At the r2SCAN+rVV10 level, KCrCl3 [Pnma] shows a crystallographic density D_x of 2.81 g/cm³, an energy relative to the most stable decomposition products of -10 meV atom⁻¹, an energy of cohesion of 3.54 eV/atom and a total density of states (TDOS) at E_F of 0.17 per eV per atom.
At the GGA-PBEsol level, NaTl-type NaIn ((001) in-plane biaxial strain of -1.2%) shows an atomic volume of 24.2 Å^3/atom. Experiment gives unstrained NaIn (Fd-3m) a volume of 24.63 Å³/atom (diffraction).
According to r²SCAN, Mg4P6N12S [I-43m] has a magnetic moment per atom of 0.00 Bohr magnetons per atom.
At the r2SCAN+U level, BaNiO2 [I-42d] shows a crystallographic density D_x of 6.15 g/cm³ and an energy relative to the most stable decomposition products of 167 meV atom⁻¹.
At the r²SCAN level, YNiP [P6_3/mmc] shows a magnetic moment per atom of 0.00 Bohr magnetons per atom.
According to r²SCAN, NpNiSi [Pnma] has a magnetic moment per atom of 0.00 Bohr magnetons per atom.
At the GGA-PBEsol level, orthorhombic Cu2GeSe3 shows a density of states N(E) averaged over approximately E_F ± 0.2 eV of 0.177 states/eV per atom.
According to GGA-PBE, B20 RhSi [P2_13] (compare: structure) has a volume per atom (PBE) of 13.13 Å^3/atom and a PBE formation energy of -0.789 eV/atom. Measurements on RhSi (P213) find a formation enthalpy of -122.17 kJ/mol. Measurements on RhSi (P21/c) find a volume of 13.04 Å³/atom (diffraction).